Calculated properties

mercury platinum sulfide (HgPtS2) (space group I41/a) by r2SCAN+rVV10 => atomic volume 20.1 Å^3/atom
Cr3O5 (space group C2/c) by PBE+U => atomic volume 10.2 Å^3/atom
thallium mercury bromide (Tl3HgBr5) (space group P4/mmm) by r2SCAN+rVV10 => atomic volume 30.6 Å^3/atom
3C-carborundum, +3% (110) biaxial strain by PET-OMat-S (machine-learned potential) => atomic volume 11.0 Å^3/atom; vs experimental value: unstrained SiC (F-43m): volume = 10.35 Å³/atom (diffraction)
lutetium nickel oxide (Lu4Ni3O9) (space group P-1) by r2SCAN => atomic volume 11.5 Å^3/atom
RuOF3 (space group Cmc21) by r2SCAN+rVV10 => atomic volume 14.2 Å^3/atom
SbSiSeS2 (space group P-1) by rev-vdW-DF2 => atomic volume 24.4 Å^3/atom
potassium lithium sulfide (KLiS) (space group P63/mmc) by r2SCAN => atomic volume 22.7 Å^3/atom
lithium carbide (LiC) (space group Immm), pressure: 8 GPa by r2SCAN => atomic volume 10.0 Å^3/atom; vs experimental value: LiC (Immm) at ambient pressure: volume = 11.99 Å³/atom (diffraction)
strontium zirconium titanium oxide (SrZrTiO5) (space group Pmn21) by r2SCAN => atomic volume 12.9 Å^3/atom
Ba6N2Te3 (space group R-3c) by r2SCAN+rVV10 => atomic volume 33.8 Å^3/atom
Ga2(BO3)F3 (space group R32) by r2SCAN => atomic volume 9.5 Å^3/atom